formula	symmetry	system	method	remark	volume [Å3/atom]	expt.
wurtzite BeO	P63mc	at 3 GPa	Tersoff (force field)	-	7	BeO (P63mc) at ambient pressure: volume 6.90 Å³/atom (diffraction)
hexagonal Li$_{2}$MgS$_{2}$	P6$_{3}$mc	-	r2SCANh	-	19	-
rhombohedral LaNaTe$_{2}$	R$\bar{3}$m	-	DFT-PBE	-	35	-
Pt2Al3	P-3m1	-	DFT-PBEsol	-	16	-
triclinic F$_{6}$MgNb	P$\bar{1}$	-	DFT-r2SCAN	-	14	-
half-Heusler CoSbZr	-	-	DFT-r2SCAN	-	19	-
tetragonal Ba$_{3}$Bi$_{2}$Li	I4/mmm	-	DFT-PBE	-	39	-
hexagonal Cs$_{2}$O$_{13}$W$_{3}$Y$_{2}$	P6$_{3}$/mmc	-	DFT-r2SCAN	-	21	-
cubic Cu$_{2}$NiSn	F$\bar{4}$3m	-	r2SCAN+rVV10	-	13	Cu2NiSn (Fm-3m): volume 13.26 Å³/atom (diffraction)
B2 CuY	-	-	MACE-MPA-0 (machine-learned potential)	-	21	-
orthorhombic KOH·3H$_{2}$O	Cmm2	-	r2SCAN+rVV10	-	8	-
MnFeO4	P312	-	DFT-r2SCAN	-	9	-
marcasite FeS$_{2}$	Pnnm	under 5 GPa pressure	DFT (LDA)	-	12	FeS2 (Pnnm) at ambient pressure: volume 13.61 Å³/atom (diffraction)
tetragonal F$_{12}$Pd$_{4}$Rb$_{3}$	P4/mmm	-	DFT-PBEsol	-	16	-
zinc-blende AlAs	-	-	DFT-PBEsol	-	23	volume 22.67 Å³/atom (diffraction)
trigonal Al$_{2}$Pt	P$\bar{3}$m1	-	MACE-MPA-0 (machine-learned potential)	-	16	Al2Pt (Fm-3m): volume 17.20 Å³/atom (diffraction)
Sr3GaP3	Cmce	-	r2SCAN+rVV10	-	26	volume 26.57 Å³/atom (200 K, diffraction)
B1 CTi	-	-	MEAM (force field)	-	11	volume 10.13 Å³/atom (diffraction)
cubic C$_{6}$Y	Pm$\bar{3}$m	-	PET-OMat-S (machine-learned potential)	-	9	-
NbRu3B	Pm-3m	-	DFT-r2SCAN	-	13	-
rutile-type PdF2	P42/mnm	-	DFT-r2SCAN	-	14	volume 13.64 Å³/atom (diffraction)
ThCr2Si2-type Co$_{2}$LaP$_{2}$	-	-	DFT-PBEsol	-	15	-
cubic Fe$_{4}$HfSc	F$\bar{4}$3m	-	DFT-PBE	-	14	-
tetragonal H$_{2}$Hf	-	-	PET-MAD-S 1.6 (machine-learned potential)	doubtful: it relaxed to a cell whose proportions differ from the given one's by over 8%	9	volume 8.77 Å³/atom (diffraction)
trigonal Fe$_{2}$Mn$_{3}$O$_{8}$Si	P3m1	-	r2SCAN+U	-	11	-
rhombohedral Cl$_{3}$GeNa	R3c	-	DFT-r2SCAN	-	27	-
triclinic CrI$_{3}$Rb	P$\bar{1}$	-	r2SCAN+U+rVV10	-	40	CrI3Rb (C2): volume 37.65 Å³/atom (diffraction)
ThScSb	I4/mmm	-	DFT-r2SCAN	-	27	-
monoclinic LiS$_{2}$Sb	C2/c	-	DFT-r2SCAN	-	22	-
monoclinic Fe$_{3}$Mg$_{3}$O$_{8}$	C2/m	-	r2SCAN+U	-	10	-
orthorhombic CuO$_{2}$Rb	Cmcm	-	DFT-r2SCAN	-	19	volume 19.50 Å³/atom (diffraction)
trigonal Fe$_{3}$GaRh$_{2}$	P$\bar{3}$m1	-	r2SCAN+rVV10	-	13	-